r2SCAN+rVV10 with HSE06 band edges run on KNbO₃(010)/YScO₃(001) heterojunction finished: valence offset (film less substrate) = -0.567 eV, conduction offset (film less substrate) = -3.58 eV
r²SCAN run on Nb4W2Ga3C3 [C2/c] finished: computed band gap = 0.00 eV
GGA-PBEsol run on CdCu₂S₂SnTe₂ [Fmm2, orthorhombic] finished: density of states within about 0.4 eV of the Fermi level = 0.160 states/eV per atom, shear modulus (Hill average) = 20.81 GPa, Young's modulus (Hill average) = 56.00 GPa, highest zone-centre vibration of the computed cell = 285.9 cm⁻¹, Poisson's ratio (Hill average) = 0.345, longitudinal speed of sound in a polycrystal = 3.942 km/s
r2SCAN+rVV10 run on CuS₂ [Pa-3, cubic] finished: volume = 15.9 Å³/atom [experimental value: volume 16.17 Å³/atom (diffraction)]
GGA-PBEsol run on Ni2Ag3 [R-3m], on the lattice of Pt2Ag3 finished: lowest optical phonon at the zone centre (negative if imaginary) = 33.48 cm⁻¹
r2SCAN+rVV10 run on Ba₈Bi₅Sb [I-4, tetragonal] finished: plasma frequency = 1.55 eV, rms Fermi velocity = 1.85 ×10⁵ m/s, resistivity times mean free path = 44.7 ×10⁻¹⁶ Ω m²
r²SCAN run on orthorhombic CMo₂ finished: volume = 12.4 Å³/atom
r²SCAN run on AgCu2TeS [P21/m] finished: states at Fermi level with spin-orbit coupling = 0.48 per eV per atom
r2SCAN+rVV10 run on As₂Mg [P2₁/c, monoclinic] finished: bulk over shear modulus = 2.39, longitudinal sound speed = 4.29 km/s, transverse sound speed = 2.23 km/s, mean sound speed = 2.49 km/s, Debye temperature = 249 K, minimum lattice thermal conductivity = 0.55 W/(m K)
optB86b-vdW run on FeHf₂Mn₃ [R-3m, rhombohedral], +2% uniaxial deformation along [0001] finished: magnetic moment = 0.50 μB/atom
r²SCAN run on tetragonal FLaO finished: shear modulus = 51.9 GPa, Young's modulus = 135 GPa, Poisson ratio = 0.30, density = 5.97 g/cm³, hydrostatic bulk modulus = 114 GPa, universal anisotropy index = 0.35 [experimental value: FLaO (phase not stated): density 6.02 g/cm³]
r²SCAN run on Cu₂FePt [Pmm2, orthorhombic] finished: nearest neighbours (Fe–Cu) = 2.53 Å, nearest neighbours (Cu–Cu) = 2.55 Å, nearest neighbours (Fe–Pt) = 2.61 Å
HSE run on BaGaB₄O₈(OH)·H₂O [P-1, triclinic] finished: electronic permittivity = 2.55, refractive index = 1.60, birefringence = 0.074, reflectance below the gap = 0.053, electronic polarisability = 16.7 Å³ per formula unit
HSE12s run on Ba₂FeO₆Pb [Fm-3m, cubic], pressure: 12 GPa (remark: not the ground state) finished: largest spin moment on one atom = 3.837 μB
r²SCAN run on BaPd2In2 [I4/mmm] finished: permittivity at 633 nm (ε1) = -11, permittivity at 633 nm (ε2) = 8.3
r²SCAN run on Al₂CaCu [Cmcm, orthorhombic] finished: electrons per atom (filled shells, Cu 3d) = 9.7, band centre from the Fermi level (filled shells, Cu 3d) = -3.87 eV, electrons per atom (filled shells, Al 3p) = 2.7, band centre from the Fermi level (filled shells, Al 3p) = -2.77 eV
r2SCAN + SOC run on AuBa₈Sb₅ [I-4, tetragonal] finished: valence spin splitting = 110 meV, conduction spin splitting = 79 meV
r2SCAN shifted to the HSE06 gap run on CuF₅Li₂ [C2/c, monoclinic] finished: refractive index at long wavelengths = 1.62, electronic permittivity = 2.61, refractive index at 589 nm = 1.66, birefringence at long wavelengths = 0.046, birefringence at 589 nm = 0.064, Abbe number = 18
r²SCAN run on Ag₆InZn₅ [Cmmm, orthorhombic] finished: unscreened plasma energy of free electrons = 8.31 eV, least unscreened plasma energy over polarisations = 7.91 eV, lowest plasmon = 10.04 eV, plasmonic quality −ε1/ε2 at 633 nm = 1.0, sunlight absorbed by an opaque piece = 20 %, daylight through a 10 nm film = 25 %
GGA-PBEsol run on MgSY₃ [Pm-3m, cubic] finished: density of states within about 0.2 eV of the Fermi level = 0.865 states/eV per atom, shear modulus (Hill average) = 39.18 GPa, Young's modulus (Hill average) = 97.24 GPa, elastic constant C11 = 149.5 GPa, elastic constant C12 = 19.05 GPa, elastic constant C44 = 27.49 GPa
r²SCAN run on Al₃Hf₅N [P6₃/mcm, hexagonal] finished: states at Fermi level with spin-orbit coupling = 0.57 per eV per atom, cohesive energy with spin-orbit coupling = 5.82 eV/atom
HSE run on As₃CuGeSi [Cc, monoclinic] finished: computed band gap = 0.48 eV
HSE run on BeCuF₄ [P2₁/c, monoclinic] finished: lowest optical phonon at the zone centre (negative if imaginary) = -308.8 cm⁻¹
HSE run on O₄SnTi [Cmmm, orthorhombic] finished: complexity factor of the electrons in HSE06 = 0.9, electron mass in HSE06, in the lightest direction = 0.60 mₑ, electron mass in HSE06, in the heaviest direction = 0.81 mₑ, least vertical distance from the electrons' band to the next, near its edge, in HSE06 = 1.17 eV, assured complexity factor of the electrons in HSE06 = 0.9, assured density-of-states mass of the electrons in HSE06 = 0.68 mₑ
r2SCAN+rVV10 with HSE06 band edges run on PtTeS on MoSe2 (remark: this method failed a lab check: barrier for holes) finished: hole barrier from the lower sheet into the upper = 0.680 eV
r2SCAN+U run on Mg₆MnO₈ [Fm-3m, cubic] finished: gap slope with pressure = 13.3 meV/GPa, computed gap slope with log volume = -2.02 eV, computed least direct gap slope with log volume = -2.41 eV, log moment slope with log volume = 0.22, hydrostatic bulk modulus = 152 GPa
r2SCAN+D3(BJ) run on Al₄BGaP₆ [Cm, monoclinic] finished: electron effective mass = 0.36 m_e
r2SCAN+rVV10 run on C₁₄H₂₆CoO₆ [P-1, triclinic] finished: energy above hull = 120 meV/atom, cohesive energy = 4.44 eV/atom, density = 1.52 g/cm³
HSE run on C₁₂H₁₆Cd₅Cl₂N₂₈O₂ [P-1, triclinic] finished: computed band gap = 4.57 eV
r²SCAN run on FeHfV [Imma, orthorhombic] finished: elastic constant (C44) = 76.5 GPa, elastic constant (C55) = 88.1 GPa, elastic constant (C66) = 71.5 GPa
r2SCAN+U+rVV10 run on Br₆MgV₂ [C2/m, monoclinic] finished: hole mass (along b) = 4.0 m_e, hole mass (at 2° from a) = 6.7 m_e, hole mass (at 2° from the normal to the ab plane) = 25 m_e
r²SCAN run on Pd₂RuTi₃ [P4/mmm, tetragonal] finished: bulk modulus = 176 GPa